Calculated properties

## SrGeF$_{4}$ (space group P4/nmm)
r²SCAN+rVV10 results
energy of formation: -3.2 eV per atom

## BiSb7 (space group R3m)
MACE-MPA-0 (machine-learned potential) results
energy of formation: 0.0 eV per atom

## Zr$_{3}$AuS (space group Cmcm)
r2SCAN results
energy of formation: -1.0 eV per atom

## V$_{2}$MoCr (space group Fm$\bar{3}$m)
HSE06 results
energy of formation: 0.2 eV per atom

## Sr$_{2}$Rh$_{3}$AuSn$_{4}$ (space group P$\bar{4}$m2)
r2SCAN results
energy of formation: -0.6 eV per atom

## Zr$_{3}$CoIr$_{2}$ZnAl$_{2}$ (space group Amm2)
r2SCAN results
energy of formation: -0.7 eV per atom

## TiSnTaS6 (space group R3)
LDA results
remark: doubtful: it includes the strain energy of another functional's geometry
energy of formation: -1.0 eV per atom

## Tl$_{2}$GeF$_{7}$ (space group P1)
r2SCAN results
energy of formation: -2.3 eV per atom

## AgGaGeSe$_{4}$ (space group I$\bar{4}$)
LDA results
energy of formation: -0.3 eV per atom

## Tl$_{2}$MnAuBr$_{6}$ (space group P1)
r²SCAN+U+rVV10 results
energy of formation: -0.7 eV per atom

## Ni2SiO4 (space group Fd-3m)
B3LYP results
energy of formation: -2.1 eV per atom
measured: formation enthalpy -1390 kJ/mol (powder, 298.15 K)

## AgAuS$_{2}$ (space group C2/m)
r2SCAN results
remark: doubtful: it includes the strain energy of another functional's geometry
energy of formation: -0.1 eV per atom

## La$_{8}$SnSb$_{3}$Te$_{4}$ (space group R$\bar{3}$m)
r²SCAN+rVV10 results
energy of formation: -1.7 eV per atom

## Eu2Au6Al3 (space group R-3c)
r2SCAN results
energy of formation: -0.7 eV per atom

## CoTaNbSe6 (space group Cm)
r²SCAN+rVV10 results
energy of formation: -0.7 eV per atom

## CePI (space group C2/m)
r²SCAN+rVV10 results
energy of formation: -1.5 eV per atom

## VPS$_{4}$ (space group C2/m)
r²SCAN+rVV10 results
energy of formation: -0.7 eV per atom

## K2USb2S6 (space group C2/m)
r²SCAN+rVV10 results
energy of formation: -1.1 eV per atom

## Li$_{3}$Ba$_{2}$SrP$_{3}$ (space group R32)
PBEsol results
energy of formation: -0.9 eV per atom

## Ra$_{2}$YbAg$_{5}$S$_{6}$ (space group C2/m)
r2SCAN results
energy of formation: -1.1 eV per atom

## Cs$_{4}$Pm$_{3}$TmS$_{8}$ (space group R$\bar{3}$m)
r²SCAN+rVV10 results
energy of formation: -2.1 eV per atom

## C$_{11}$H$_{10}$Br$_{2}$N$_{4}$ (space group C2/c)
r²SCAN+rVV10 results
energy of formation: 0.0 eV per atom

## Ca$_{2}$NiSi (space group R3m)
r²SCAN+rVV10 results
energy of formation: -0.4 eV per atom

## CsTlCu$_{2}$I$_{4}$ (space group I222)
r²SCAN+rVV10 results
energy of formation: -0.6 eV per atom

## CaRhZn$_{2}$ (space group R3m)
WC results
energy of formation: -0.3 eV per atom

## In$_{5}$P$_{3}$S$_{3}$ (space group Pmm2)
PBEsol results
energy of formation: -0.3 eV per atom

## BaSrRhGe (space group R3m)
r2SCAN results
energy of formation: -0.6 eV per atom

## H2InBr5 (space group P1)
rVV10 results
energy of formation: -0.7 eV per atom

## lithium hexafluorostannate (Li$_{2}$SnF$_{6}$) (space group P$\bar{3}$1m)
SevenNet-l3i5 (machine-learned potential) results
energy of formation: -2.8 eV per atom

## chalcopyrite silver aluminum disulfide
MACE-MPA-0 (machine-learned potential) results
energy of formation: -0.8 eV per atom

## Cd$_{2}$Ge$_{2}$PAs$_{3}$ (space group C2)
HSE06 results
energy of formation: -0.2 eV per atom

## Nb$_{3}$CuN (space group Cmcm)
r2SCAN results
energy of formation: -0.6 eV per atom